The electron affinity of potassium (K) is 0.50 eV.

Tables give the electron affinity of platinum (Pt) as 2.13 eV.

Neodymium (Nd)'s electron affinity is 0.097 eV.

The electron affinity of antimony (Sb) is 1.05 eV.